Task: estimate the PBE result for NbNiB2 [Pnma, no. 62] (treated as non-magnetic).
Answer: theoretical density 7.20 g/cm³, E_coh per atom 6.39 eV per atom and total density of states (TDOS) at EF 0.37 per eV per atom

Q: What does r2SCAN give for ZnV2O6 [Amm2, no. 38]?
A: The heat of formation is -2.18 eV per atom.

Task: estimate the r2SCAN result for LaBe2Al [R-3m, no. 166].
Answer: theoretical density 4.14 g/cm³, E_coh per atom 3.89 eV per atom and total density of states (TDOS) at EF 0.501 per eV per atom

Task: estimate the r2SCAN result for La5Ga3 [I4/mcm, no. 140].
Answer: theoretical density 6.27 g/cm³, energy above the lowest-energy combination of other phases 17 meV per atom, E_coh per atom 4.06 eV per atom and total density of states (TDOS) at EF 0.91 per eV per atom

Q: What does HSEsol give for Li3PSe4 [I-42m, no. 121]?
A: The net magnetization is 0.00 μ_B/atom.

Task: estimate the LDA result for a 2D sheet of Cr2Se2Te.
Answer: maximum local spin moment 2.833 μ_B

Task: estimate the r2SCAN+rVV10 result for Rb2RuTaO6 [Imma].
Answer: theoretical density 6.22 g/cm³, energy above the lowest-energy combination of other phases 45 meV per atom and E_coh per atom 5.49 eV per atom

Task: estimate the LDA result for In4P3Sb [I-42m].
Answer: frequency of the lowest Γ-point optical mode (negative values denote imaginary frequencies) 55.34 cm⁻¹

Task: estimate the r2SCAN result for the (30-31) SmMgIn surface [P-62m, no. 189].
Answer: surface energy per unit area 1.18 J/m2

Task: estimate the r2SCAN+rVV10 result for MnBr3 [P-1, no. 2].
Answer: atomic volume 27.3 Å³/atom

Task: estimate the PBE result for CsNi3Sn5 [P6/mmm, no. 191] (compare: unasked).
Answer: V_atom (PBE) 27.03 Å³/atom and formation energy (DFT-PBE) -0.225 eV per atom

Task: estimate the SevenNet-l3i5 (machine-learned potential) result for LaTaO4 [Cmmm, no. 65].
Answer: Voigt–Reuss–Hill shear modulus 53.34 GPa and Hill Young's modulus EH 143.2 GPa

Task: estimate the r2SCAN result for LiInGeO4 [Imma].
Answer: theoretical density 5.37 g/cm³, energy above the lowest-energy combination of other phases 69 meV per atom and E_coh per atom 4.65 eV per atom

Q: What does r2SCAN give for ScPtSn [F-43m, no. 216]?
A: The theoretical density is 9.18 g/cm³, the energy above the lowest-energy combination of other phases is -125 meV per atom, the E_coh per atom is 5.43 eV per atom and the total density of states (TDOS) at EF is 0.87 per eV per atom.

Task: estimate the r2SCAN result for BaSiF6 [R-3m, no. 166].
Answer: high-frequency dielectric constant ε∞ 2.18

Q: What does r2SCAN+rVV10 give for Cs2CuNbTe4 [Fddd, no. 70]?
A: The atomic volume is 38.8 Å³/atom.

Q: What does HSE06+D3 give for PbAsO3Br [R-3, no. 148]?
A: The net magnetization is 0.00 μ_B/atom.

Task: estimate the PBEsol result for TiIrAl [I4mm].
Answer: Debye temperature from elastic constants 383.7 K

Q: What does r2SCAN give for HfCuSiAs [P4/nmm, no. 129]?
A: The r2SCAN resistivity of a square wire of width 8 nm at 300 K is 44.0 μΩ-cm.

Task: estimate the r2SCAN+rVV10 result for TlClO2 [P-421m, no. 113].
Answer: theoretical density 6.34 g/cm³, energy above the lowest-energy combination of other phases 408 meV per atom and E_coh per atom 2.61 eV per atom

Task: estimate the PBE result for MnB4 [P21/c, no. 14].
Answer: theoretical density 4.52 g/cm³, energy above the lowest-energy combination of other phases -71 meV per atom, E_coh per atom 6.07 eV per atom and total density of states (TDOS) at EF 0.03 per eV per atom
Experimentally, MnB4 (monoclinic) has a density of 4.45 g/cm³ (theoretical density).

Task: estimate the r2SCAN result for B2 RhAl.
Answer: heat of formation -1.17 eV per atom
When it is measured, the formation enthalpy is -212.7 kJ/mol (powder, direct synthesis calorimetry).

Task: estimate the r2SCAN+rVV10 result for Cs2AgVS4 [Fddd].
Answer: atomic volume 30.3 Å³/atom
In experiments on it, the volume is 30.87 Å³/atom (diffraction).

Q: What does r2SCAN give for LaRu4B4 [P42/n, no. 86]?
A: The net magnetization is 0.00 μ_B/atom.